crystal & symmetry & method & remark & enthalpy of formation [eV per atom] & measured \\
\hline
ordered Cs$_{0.5}$K$_{0.5}$ZnP & No. 164 & GGA-PBEsol & - & -0.43 & - \\
C15 ScNi$_2$ & - & r²SCAN+rVV10 & - & -0.49 & formation enthalpy -129 kJ/mol, or -0.4457 eV/atom (powder, direct synthesis calorimetry) \\
LaPdGeN & No. 129 & GGA-PBEsol & - & -1.00 & - \\
Ag3AsS4 & I-42m & r²SCAN & - & -0.14 & - \\
Cu2SnS2 & Pm & r²SCAN & - & -0.25 & - \\
Tm2CoIn8 & P4/mmm & GGA-PBEsol & - & -0.33 & - \\
Ca2AgAu4Sb3 & P-4m2 & optB88-vdW & doubtful: it includes the strain energy of another functional's geometry & -0.38 & - \\
Na$_2$ScSbS$_4$ & No. 10 & HSE & - & -1.31 & - \\
Ti$_3$IrO & No. 140 & r²SCAN & - & -1.59 & - \\
FrCuS$_3$ & No. 15 & r²SCAN+rVV10 & - & -0.58 & - \\
NiPt2S4 & Fd-3m & r²SCAN & - & -0.45 & - \\
TaMoIr$_2$ & No. 123 & r²SCAN & - & -0.50 & - \\
La$_2$LuZr$_4$S$_{10}$ & No. 63 & r²SCAN & - & -2.06 & - \\
HfSnSe$_2$Te$_2$ & No. 156 & HSE06+D3(BJ) & doubtful: it includes the strain energy of another functional's geometry & -0.73 & - \\
Hg3Ga3SbAs2Te3 & Cm & MACE-MPA-0 (machine-learned potential) & - & -0.17 & - \\
Sr$_2$ScRh$_4$Sb$_3$ & No. 115 & r²SCAN & - & -0.87 & - \\